First-principles data

CoV2O6 (Amm2) by HSE06 hybrid DFT => maximum magnitude of the atomic-sphere moment μ(Co) 2.56 μ_B [observed: CoV2O6 (C2/m): ordered moment 4.77 μB (for Co, including a large orbital part, at 4 K, by neutron diffraction, on a powder)]
cubic Ag2CrO4 (Fd-3m) by r2SCAN shifted to the HSE06 gap => refractive index n (λ → ∞) 2.53, high-frequency dielectric constant 6.40, n at 589 nm 2.82, lowest photon energy with direct absorption coefficient α_dir ≥ 1 μm⁻¹ 2.50 eV, theoretical absorption onset relative to the band gap 0.00 eV, lowest photon energy with direct absorption coefficient α_dir ≥ 10 μm⁻¹ 2.63 eV
karrooite (MgTi2O5) (Cmcm) by HSE06+BSE => binding energy of the lowest Q = 0 exciton 0.729 eV, EX (lowest bright state) 4.012 eV, RI at 589 nm (incl. excitons) 2.245 [observed: refractive index 2.19 (at 589 nm, middle principal value)]
tetragonal SrGaInS4 (P4/nbm) by AM05 => theoretical Eg (direct) 2.655 eV